The ionization potential of xenon is 12.13 eV. Copper's ionization potential is 7.73 eV. The ionization potential of bromine is 11.81 eV. Tables give the ionization potential of nickel as 7.64 eV. For radon, the ionization potential is 10.75 eV. Tables give the ionization potential of calcium as 6.11 eV.